Experimentally, ScPt3 (Pm-3m) has a volume of 15.45 Å³/atom (diffraction).
Q: What does PET-OMAD-S (machine-learned potential) give for L12 ScPt3?
A: The V/N is 15.4 Å³/atom.